First-principles data

| formula | space group | method | result | measured |
|---|---|---|---|---|
| VSrO3 | P4/mbm, No. 127 | HSE06 | calculated smallest direct gap 1.51 eV | - |
| K6ICl5 | C2/m, No. 12 | HSE06 | calculated smallest direct gap 5.67 eV; calculated band gap with SOC 5.42 eV; calculated minimum direct band gap with spin-orbit coupling 5.42 eV | - |
| Na2Zn2Si2O7 | Ama2 | r2SCAN | calculated smallest direct gap 4.38 eV | - |
| CaKBO3 | C2/m, No. 12 | HSE06 | calculated smallest direct gap 4.76 eV; calculated band gap with SOC 4.76 eV | - |
| spinel Cr2CdSe4 | Fd-3m, No. 227 | B3LYP | calculated smallest direct gap 1.95 eV | band gap = 1.16 eV (20 K) |
| FeCuO3 | R-3, No. 148 | r2SCAN+U | calculated smallest direct gap 0.78 eV | - |
| MgSnN2 | Pna21 | GW (G0W0 from r2SCAN) | calculated smallest direct gap 2.55 eV; quasi-particle pole strength at the valence band top 0.75; renormalisation factor Z at the conduction-band minimum 0.80; calculated band gap with SOC 2.56 eV; calculated minimum direct band gap with spin-orbit coupling 2.56 eV | MgSnN2 (alloy, Fm-3m): band gap = 2.3 eV |
| CrAg2BaS4 | I-42m, No. 121 | r2SCAN | calculated smallest direct gap 0.68 eV | - |
| IrCuCa3O6 | C2/c, No. 15 | HSE06 | calculated smallest direct gap 1.59 eV | - |
| LiZnSb | F-43m | HSE06 | calculated smallest direct gap 1.57 eV; calculated band gap with SOC 1.16 eV; calculated minimum direct band gap with spin-orbit coupling 1.33 eV | - |
| PdTl2Cl6 | Fm-3m, No. 225 | HSE06 | calculated smallest direct gap 1.71 eV; calculated band gap with SOC 1.71 eV; calculated minimum direct band gap with spin-orbit coupling 1.71 eV | - |
| GaFeMn2O6 | P1, No. 1 | HSE06 | calculated smallest direct gap 1.81 eV | - |
| Cs2RbCeF6 | P21/c | r2SCAN+U | calculated smallest direct gap 2.33 eV | - |
| CsNbO3 | P-1 | r2SCAN | calculated smallest direct gap 3.95 eV | - |
| CoSnBr6 | C2/c | HSE06 | calculated smallest direct gap 2.91 eV; calculated band gap with SOC 2.78 eV | - |
| Li2ScPuTe4 | P2/m | HSE06 | calculated smallest direct gap 1.31 eV | - |
| TcNaO4 | Cmcm, No. 63 | HSE06 | calculated smallest direct gap 4.95 eV | - |
| body-centered cubic Ag3PO4 | - | r2SCAN+rVV10 | calculated smallest direct gap 0.67 eV | - |
| MnO2 | R-3m, No. 166 | HSE06 | calculated smallest direct gap 3.64 eV | MnO2 (pyrolusite, P42/mnm): band gap = 0.25 eV |
| Y2Ce5O13 | R3m, No. 160 | HSE06 | calculated smallest direct gap 2.80 eV; calculated band gap with SOC 2.61 eV; calculated minimum direct band gap with spin-orbit coupling 2.67 eV | - |
| CH7N7O4 | P-1, No. 2 | HSE06 | calculated smallest direct gap 3.65 eV; calculated band gap with SOC 3.63 eV | - |
| CeCs4F7 | C2/m, No. 12 | HSE06 | calculated smallest direct gap 3.64 eV | - |
| C20H24CoN14O4 | P-1, No. 2 | HSE06 | calculated smallest direct gap 4.41 eV | - |
| YbRbFr2F6 | Fm-3m, No. 225 | HSE06 | calculated smallest direct gap 6.79 eV | - |